Simulation summary

Experimentally, CO2 (Pa-3) has a Poisson's ratio of 0.26 (80 K). Experimentally, CO2 (solid, Pa-3) has a Young's modulus of 13.12 GPa (80 K). With r2SCAN+rVV10, we obtain for CO$_{2}$ [P4$_{2}$/mnm] (P42/mnm symmetry prior to optimization) a G$_{VRH}$ of 5.38 GPa, a Hill-averaged Young's modulus of 13.88 GPa, a total energy with respect to the Pbcn structure of -4.79 meV/atom and a ν (Hill average) of 0.289.

With r2SCAN meta-GGA, we obtain for Ga2Al2As3P [Cmm2] a G$_{VRH}$ of 47.99 GPa, a Hill-averaged Young's modulus of 119.5 GPa, a ν (Hill average) of 0.245, a hardness (Vickers, empirical estimate) of 7.247 GPa and a v$_{L}$ (polycrystal) of 5.813 km s⁻¹.

Calculations on TiAu2In [Fm-3m] with PET-OMAD-S (machine-learned potential) yield a G$_{VRH}$ of 22.95 GPa, a Hill-averaged Young's modulus of 65.12 GPa, a C11 of 139.7 GPa, a C12 of 130.1 GPa, a C44 of 55.68 GPa and a ν (Hill average) of 0.419.

Calculations on LuF$_{3}$ [P6$_{3}$/m] with PET-OMat-S+D3(BJ) (machine-learned potential) yield a G$_{VRH}$ of 44.01 GPa, a Hill-averaged Young's modulus of 112.6 GPa, a C11 of 119.1 GPa, a C12 of 62.15 GPa, a C13 of 55.11 GPa and a C33 of 195.1 GPa.

Calculations on ScTa2Zn6 [P6/mmm] with PET-OMat-S (machine-learned potential) yield a G$_{VRH}$ of 70.81 GPa, a Hill-averaged Young's modulus of 177.1 GPa, a C11 of 220.9 GPa, a C12 of 60.47 GPa, a C13 of 77.05 GPa and a C33 of 194.5 GPa.

Calculations on AgCs$_{5}$O$_{2}$Te [P4/mmm] with MACE-MPA-0 (machine-learned potential) yield a G$_{VRH}$ of 7.80 GPa, a Hill-averaged Young's modulus of 20.52 GPa, a C11 of 30.79 GPa, a C12 of 11.64 GPa, a C13 of 11.38 GPa and a C33 of 37.24 GPa.

With PET-OMat-S (machine-learned potential), we obtain for Mo$_{4}$Hf$_{5}$ [P-3m1] a G$_{VRH}$ of 35.80 GPa, a Hill-averaged Young's modulus of 98.79 GPa, a C11 of 182.5 GPa, a C12 of 116.8 GPa, a C13 of 109.1 GPa and a C33 of 196.3 GPa.

With MACE-MPA-0 (machine-learned potential), we obtain for AlIrTi [P-62m] a G$_{VRH}$ of 68.31 GPa, a Hill-averaged Young's modulus of 180.1 GPa, a C11 of 274.2 GPa, a C12 of 150.8 GPa, a C13 of 107.8 GPa and a C33 of 224.8 GPa.

Calculations on ZnHgYLa [F-43m] with PET-OMat-S (machine-learned potential) yield a G$_{VRH}$ of 19.53 GPa, a Hill-averaged Young's modulus of 51.84 GPa, a C11 of 67.77 GPa, a C12 of 40.96 GPa, a C44 of 25.14 GPa and a ν (Hill average) of 0.327.

Calculations on HfZnO$_{3}$ [R3c] with MACE-MPA-0+D3(BJ) (machine-learned potential) yield a G$_{VRH}$ of 78.66 GPa, a Hill-averaged Young's modulus of 195.5 GPa, a C11 of 235.2 GPa, a C12 of 71.89 GPa, a C13 of 75.07 GPa and a C33 of 224.9 GPa.

Calculations on InTlCaBrCl$_{3}$ [Cm] with PET-OMAD-S (machine-learned potential) yield a G$_{VRH}$ of 6.66 GPa, a Hill-averaged Young's modulus of 16.75 GPa, a highest zone-center phonon frequency of the computed cell of 239.8 1/cm, a mixing enthalpy with respect to Cm CaTlInBr$_{4}$ and Cm CaTlInCl$_{4}$ of 5.976 meV/atom, a ν (Hill average) of 0.257 and a v$_{L}$ (polycrystal) of 2.198 km s⁻¹.

With PET-OMat-S (machine-learned potential), we obtain for Zn$_{4}$Mg$_{3}$Se$_{7}$ [R3m] a G$_{VRH}$ of 20.77 GPa, a Hill-averaged Young's modulus of 54.73 GPa, a C11 of 83.10 GPa, a C12 of 35.56 GPa, a C13 of 30.21 GPa and a C33 of 92.67 GPa.

With DFT (PBEsol), we obtain for In$_{5}$P$_{3}$AsSb [Cm] a G$_{VRH}$ of 28.05 GPa, a Hill-averaged Young's modulus of 72.53 GPa, a ν (Hill average) of 0.293, a hardness (Vickers, empirical estimate) of 4.236 GPa, a v$_{L}$ (polycrystal) of 4.291 km s⁻¹ and an aggregate shear-wave velocity V$_{S}$ of 2.323 km s⁻¹.

With SevenNet-0 (machine-learned potential), we obtain for Nb$_{2}$Ta$_{3}$N$_{5}$ [P-6m2] a G$_{VRH}$ of 152.4 GPa, a Hill-averaged Young's modulus of 396.6 GPa, a C11 of 484.2 GPa, a C12 of 218.8 GPa, a C13 of 220.0 GPa and a C33 of 765.4 GPa.

With PET-MAD-S 1.6 (machine-learned potential), we obtain for Ga$_{4}$PdRh$_{2}$Y [R-3m] a G$_{VRH}$ of 44.62 GPa, a Hill-averaged Young's modulus of 118.2 GPa, a C11 of 212.6 GPa, a C12 of 101.7 GPa, a C13 of 75.83 GPa and a C33 of 126.2 GPa.

With PET-OMAD-S+D3(BJ) (machine-learned potential), we obtain for Al$_{2}$Ga$_{2}$In$_{3}$P$_{7}$ [R3m] a G$_{VRH}$ of 34.97 GPa, a Hill-averaged Young's modulus of 91.21 GPa, a C11 of 130.7 GPa, a C12 of 53.47 GPa, a C13 of 45.49 GPa and a C33 of 148.4 GPa.

Calculations on RhCo7 [Fm-3m] with PET-OMat-S (machine-learned potential) yield a G$_{VRH}$ of 89.14 GPa, a Hill-averaged Young's modulus of 226.5 GPa, a C11 of 230.1 GPa, a C12 of 131.6 GPa, a C44 of 132.5 GPa and a ν (Hill average) of 0.271.

With PET-MAD-S 1.6+D3(BJ) (machine-learned potential), we obtain for Al$_{2}$Ca$_{2}$Te$_{5}$ [P-3m1] a G$_{VRH}$ of 15.31 GPa, a Hill-averaged Young's modulus of 39.46 GPa, a C11 of 57.11 GPa, a C12 of 24.32 GPa, a C13 of 16.29 GPa and a C33 of 53.72 GPa.

With SevenNet-0 (machine-learned potential), we obtain for ZnSc$_{2}$GeO$_{6}$ [R-3] a G$_{VRH}$ of 61.22 GPa, a Hill-averaged Young's modulus of 160.1 GPa, a C11 of 263.4 GPa, a C12 of 138.6 GPa, a C13 of 67.29 GPa and a C33 of 205.2 GPa.

With PET-MAD-S 1.6 (machine-learned potential), we obtain for Sn$_{2}$GaZnBa [I-4m2] a G$_{VRH}$ of 10.79 GPa, a Hill-averaged Young's modulus of 29.81 GPa, a C11 of 49.15 GPa, a C12 of 46.15 GPa, a C13 of 31.94 GPa and a C33 of 59.90 GPa.

With MACE-MPA-0 (machine-learned potential), we obtain for Al$_{4}$CoRu$_{2}$ [P4/mmm] a G$_{VRH}$ of 80.64 GPa, a Hill-averaged Young's modulus of 208.4 GPa, a C11 of 291.8 GPa, a C12 of 88.73 GPa, a C13 of 116.1 GPa and a C33 of 277.2 GPa.

Calculations on ZnAl$_{3}$P$_{2}$ [C2/m] with PET-MAD-S 1.6 (machine-learned potential) yield a G$_{VRH}$ of 16.30 GPa, a Hill-averaged Young's modulus of 45.76 GPa, a highest zone-center phonon frequency of the computed cell of 404.6 1/cm, a mixing enthalpy with respect to P-3m1 Al$_{2}$P and P-3m1 Zn$_{2}$P of 1.280 meV/atom, a ν (Hill average) of 0.404 and a v$_{L}$ (polycrystal) of 5.391 km s⁻¹.

With MACE-MPA-0 (machine-learned potential), we obtain for KSrBiI6 [P312] a G$_{VRH}$ of 2.65 GPa, a Hill-averaged Young's modulus of 7.16 GPa, a C11 of 14.43 GPa, a C12 of 9.12 GPa, a C13 of 5.24 GPa and a C33 of 8.38 GPa.

With PET-OMat-S (machine-learned potential), we obtain for Pt$_{4}$GeSi [P4/mmm] a G$_{VRH}$ of 56.26 GPa, a Hill-averaged Young's modulus of 153.0 GPa, a C11 of 253.9 GPa, a C12 of 193.1 GPa, a C13 of 136.9 GPa and a C33 of 219.3 GPa.

Calculations on In$_{2}$CuSbSe$_{2}$ [I-4m2] (using the CuIn$_{2}$AsSe$_{2}$ cell parameters) with MACE-MPA-0 (machine-learned potential) yield a G$_{VRH}$ of 15.98 GPa, a Hill-averaged Young's modulus of 44.29 GPa, a C11 of 91.63 GPa, a C12 of 45.09 GPa, a C13 of 58.73 GPa and a C33 of 74.93 GPa.

With PET-OMat-S (machine-learned potential), we obtain for V$_{2}$MnTe$_{4}$ [Cm] (remark: doubtful: it relaxed to a cell whose proportions differ from the given one's by over 8%) a G$_{VRH}$ of 24.52 GPa, a Hill-averaged Young's modulus of 61.38 GPa, a ν (Hill average) of 0.252, a v$_{L}$ (polycrystal) of 3.396 km s⁻¹, an aggregate shear-wave velocity V$_{S}$ of 1.957 km s⁻¹ and a Debye temperature (elastic) of 222.1 K.

Calculations on SrErAu2Ga2 [P-3m1] with MACE-MPA-0 (machine-learned potential) yield a G$_{VRH}$ of 29.79 GPa, a Hill-averaged Young's modulus of 75.91 GPa, a C11 of 123.3 GPa, a C12 of 51.77 GPa, a C13 of 29.58 GPa and a C33 of 67.50 GPa.

Calculations on WTaSi$_{2}$C$_{4}$ [P3m1] with PET-OMAD-S (machine-learned potential) yield a G$_{VRH}$ of 83.49 GPa, a Hill-averaged Young's modulus of 222.3 GPa, a C11 of 353.8 GPa, a C12 of 126.4 GPa, a C13 of 147.4 GPa and a C33 of 441.2 GPa.

With DFT-LDA, we obtain for Sc2Se2Te [Immm] a G$_{VRH}$ of 34.02 GPa, a Hill-averaged Young's modulus of 83.44 GPa, a ν (Hill average) of 0.226, a v$_{L}$ (polycrystal) of 4.392 km s⁻¹ and an aggregate shear-wave velocity V$_{S}$ of 2.612 km s⁻¹.

With SevenNet-l3i5 (machine-learned potential), we obtain for AlCr$_{4}$V [P4/mmm] a G$_{VRH}$ of 46.25 GPa, a Hill-averaged Young's modulus of 128.2 GPa, a C11 of 232.8 GPa, a C12 of 152.9 GPa, a C13 of 158.1 GPa and a C33 of 288.2 GPa.

With MACE-MPA-0 (machine-learned potential), we obtain for Y$_{2}$Si$_{2}$S$_{7}$ [C2/m] a G$_{VRH}$ of 21.97 GPa, a Hill-averaged Young's modulus of 57.99 GPa, a ν (Hill average) of 0.320, a v$_{L}$ (polycrystal) of 5.456 km s⁻¹, an aggregate shear-wave velocity V$_{S}$ of 2.808 km s⁻¹ and a Debye temperature (elastic) of 320.9 K.

Calculations on RuCu3 [P-6m2] with MACE-MPA-0 (machine-learned potential) yield a G$_{VRH}$ of 58.11 GPa, a Hill-averaged Young's modulus of 155.3 GPa, a C11 of 251.1 GPa, a C12 of 144.5 GPa, a C13 of 97.90 GPa and a C33 of 249.2 GPa.